Calculated properties

According to DFT (PBEsol), SrSnGe in P-6m2, hexagonal (lattice fixed to that of SrAlGe) has an in-plane ρλ product of 9.627 10⁻¹⁶ Ω m² and a ρλ product along [001] of 30.63 10⁻¹⁶ Ω m².
At the rSCAN level, ZrWSe5 in I4mm, tetragonal (at 6 GPa) (remark: doubtful) shows a density of states N(E) averaged over approximately E_F ± 0.2 eV of 0.497 states/eV per atom.
At the DFT (PBEsol) level, antifluorite magnesium stannide in Fm-3m, cubic (at 3 GPa) shows an atomic volume of 24 Å^3/atom. When Mg2Sn (Fm-3m) at ambient pressure is measured, the volume is 25.73 Å³/atom (diffraction).
At the DFT (r2SCAN) level, Ca3LuSi6 in Amm2, orthorhombic shows a density of 3.70 g/cm³, an E_coh per atom of 4.36 eV per atom and a density of states at the Fermi level of 0.34 per eV per atom.
According to DFT (PBEsol), SrCaPt in F-43m (wavelength: 633, thickness: 10) has an a* (CIE 1976 L*a*b*) of -13, a color coordinate b* of 33, a metric chroma (C*) of 35, a fraction of incident solar radiation absorbed by a flat surface of 44 %, a light transmittance τ_v of a layer of thickness 10 nm under daylight illumination of 46 % and a width of the photon-energy range with indefinite permittivity of 0.00 eV.
At the PBE+D3(BJ) level, silicon carbide in Cmmm, orthorhombic shows an atomic volume of 14 Å^3/atom. Experimentally, SiC (R3m) has a volume of 10.33 Å³/atom (diffraction).
At the DFT (r2SCAN) level, Ti3NH4 in R-3m shows a net magnetic moment μ of 0.0 μ_B/atom.
At the DFT (r2SCAN) level, K3Cu4F12 in I4mm, tetragonal shows a density of 4.03 g/cm³, an E_coh per atom of 3.70 eV per atom and a density of states at the Fermi level of 0.19 per eV per atom.
At the DFT (r2SCAN) level, Lu2Ni2I in P63/mmc shows a weighted surface energy of the Wulff shape of 0.59 J/m2, a dominant facet family's share of the equilibrium crystal shape (ECS) area of 62 %, an ECS flatness of 3.47, an elongation of the equilibrium crystal habit of 1 and a degree of sphericity of the equilibrium crystal habit of 0.73.
According to MS2, Pb2NbSnSe6 in P4/mmm, tetragonal has a density of states N(E) averaged over approximately E_F ± 0.2 eV of 0.240 states/eV per atom.
According to hybrid DFT (HSE06), LiIrP2 in P6_3/mmc, hexagonal has a calculated smallest valence-to-conduction band separation at the same k-point of 0.60 eV.
According to DFT (PBEsol), TiMo2Al in P4/mmm, tetragonal has a density of 7.209 g/cm³, a mean nearest-neighbor separation of 2.625 Å, a unit-cell parameter a of 3.310 Å, a unit-cell edge length c of 5.608 Å and a mean bond length between the Mo site and its 14 nearest neighbours of 2.907 Å.